First-principles data

[EAM (force field)] hcp Zr, P = 3 GPa: volume per atom = 22.7 Å3/atom [lab value: Zr (P63/mmc) at ambient pressure: volume = 23.28 Å³/atom (diffraction)]
[DFT (r2SCAN)] Cs2AgYCl6 (Fm-3m, cubic): volume per atom = 30.7 Å3/atom
[r²SCAN+rVV10] PbSe (I4/m, tetragonal): volume per atom = 33.5 Å3/atom [lab value: PbSe (Fm-3m): volume = 28.67 Å³/atom (298 K, diffraction)]
[DFT (PBE)] α-NiS (P63/mmc, hexagonal): volume per atom = 13.4 Å3/atom [lab value: volume = 13.71 Å³/atom (300 K, diffraction)]
[DFT (PBE)] rhombohedral LaFeO3: volume per atom = 12.3 Å3/atom [lab value: LaFeO3 (Pnma): volume = 12.11 Å³/atom (diffraction)]
[DFT-LDA] AlRh (R-3m): volume per atom = 12.8 Å3/atom
[DFT (PBEsol)] ordered Si0.5Ge0.5 (Pmma, orthorhombic): volume per atom = 21.3 Å3/atom
[DFT (PBE)] Cd2ZnSe3 (I-4m2): volume per atom = 27.5 Å3/atom